Calculated properties

Cu2Ga2SeS3 (C2) was studied in DFT (PBEsol), where its bulk elastic modulus equals 83 GPa.
trigonal TaReS2Se2 (P3m1, #156) was studied in optB88-vdW, where its bulk elastic modulus equals 51 GPa.
Within r2SCAN meta-GGA, hexagonal ZrNiZn (P-62m, #189) is found to have a bulk elastic modulus of 144 GPa.
tetragonal MgCoF4 (I41md, #109) was studied in r2SCAN+U, where its bulk elastic modulus equals 110 GPa.
Within r2SCAN+rVV10, Cu2BeSnS4 (I-42m) is found to have a bulk elastic modulus of 86 GPa.
orthorhombic ZrVFe (Imma, #74) was studied in r2SCAN meta-GGA, where its bulk elastic modulus equals 121 GPa.
monoclinic Cu2B2Se3S (C2, #5) was studied in r2SCAN meta-GGA, where its bulk elastic modulus equals 103 GPa.
Within r2SCAN meta-GGA, Sc6CoRu5 (Immm) is found to have a bulk elastic modulus of 137 GPa.
Within r2SCAN meta-GGA, hexagonal Sc2AsSe (P63/mmc, #194) is found to have a bulk elastic modulus of 89 GPa.
Within HSE06 hybrid DFT, tetragonal BaScGeF (P4/nmm, #129) is found to have a bulk elastic modulus of 42 GPa.
Within r2SCAN meta-GGA, tetragonal Y3ZrRh4 (P4/mmm, #123) is found to have a bulk elastic modulus of 128 GPa.
Within MACE-MPA-0+D3(BJ) (machine-learned potential), cubic CsNaTa2O6 (Fm-3m, #225) is found to have a bulk elastic modulus of 182 GPa.
Within r2SCAN meta-GGA, orthorhombic W3MnB4 (Pmm2, #25) is found to have a bulk elastic modulus of 318 GPa.
Within SevenNet-0 (machine-learned potential), orthorhombic Ru3GaAl2 (Cmmm, #65) is found to have a bulk elastic modulus of 173 GPa.
Within r2SCAN meta-GGA, tetragonal Cu5Zn4In (P4/mmm, #123) is found to have a bulk elastic modulus of 125 GPa.
monoclinic KTl5Br6 (C2/m, #12) was studied in r2SCAN+rVV10, where its bulk elastic modulus equals 21 GPa.
Within r2SCAN meta-GGA, orthorhombic YAlO3 (Cmcm, #63) is found to have a bulk elastic modulus of 213 GPa. Measurements on YAlO3 (GdFeO3-type perovskite, Pnma) find a bulk modulus of 192 GPa (isothermal, from high-pressure compression).
monoclinic BaCu2(TeO3)2Cl2 (P21, #4) was studied in r2SCAN meta-GGA, where its bulk elastic modulus equals 45 GPa.
Within vdW-DF-cx, Tl2Cd2(SO4)3 (P213) is found to have a bulk elastic modulus of 35 GPa.
Within r2SCAN meta-GGA, rhombohedral Sr3BiRhO6 (R-3c, #167) is found to have a bulk elastic modulus of 113 GPa.
monoclinic Y2W2O7 (C2/m, #12) was studied in r2SCAN+U, where its bulk elastic modulus equals 194 GPa.
triclinic C3H9ClN4O7 (P-1, #2) was studied in r2SCAN+rVV10, where its bulk elastic modulus equals 18 GPa.
Within rVV10, zircon GdVO4 is found to have a bulk elastic modulus of 129 GPa. As measured, it has a bulk modulus of 114.6 GPa (powder, ultrasonic measurements).
monoclinic C12H17ClFNO (P21, #4) was studied in r2SCAN+rVV10, where its bulk elastic modulus equals 15 GPa.
Within r2SCAN meta-GGA, orthorhombic CaCuSn4 (Cmcm, #63) is found to have a bulk elastic modulus of 54 GPa.
Within PET-OMat-S (machine-learned potential), tetragonal PtAl4Sn (P4/mmm, #123) is found to have a bulk elastic modulus of 78 GPa.
monoclinic La3CS2 (C2/c, #15) was studied in r2SCAN meta-GGA, where its bulk elastic modulus equals 83 GPa.
hexagonal SrZrO3 (P63/mmc, #194) was studied in r2SCAN meta-GGA, where its bulk elastic modulus equals 123 GPa. Experiment gives SrZrO3 (Pnma) a bulk modulus of 157 GPa (powder, quoted from McKnight et al. and Knight and Bull).
Within r2SCAN+U, tetragonal La2MnAlO6 (P4/mmm, #123) is found to have a bulk elastic modulus of 199 GPa.
cubic ZrNiCuIn (F-43m, #216) was studied in DFT (PBEsol), where its bulk elastic modulus equals 146 GPa.
Within r2SCAN+rVV10, rhombohedral Y8PtTe4S3 (R-3m, #166) is found to have a bulk elastic modulus of 74 GPa.
Within r2SCAN meta-GGA, tetragonal YRh2PdB (P4/mmm, #123) is found to have a bulk elastic modulus of 185 GPa.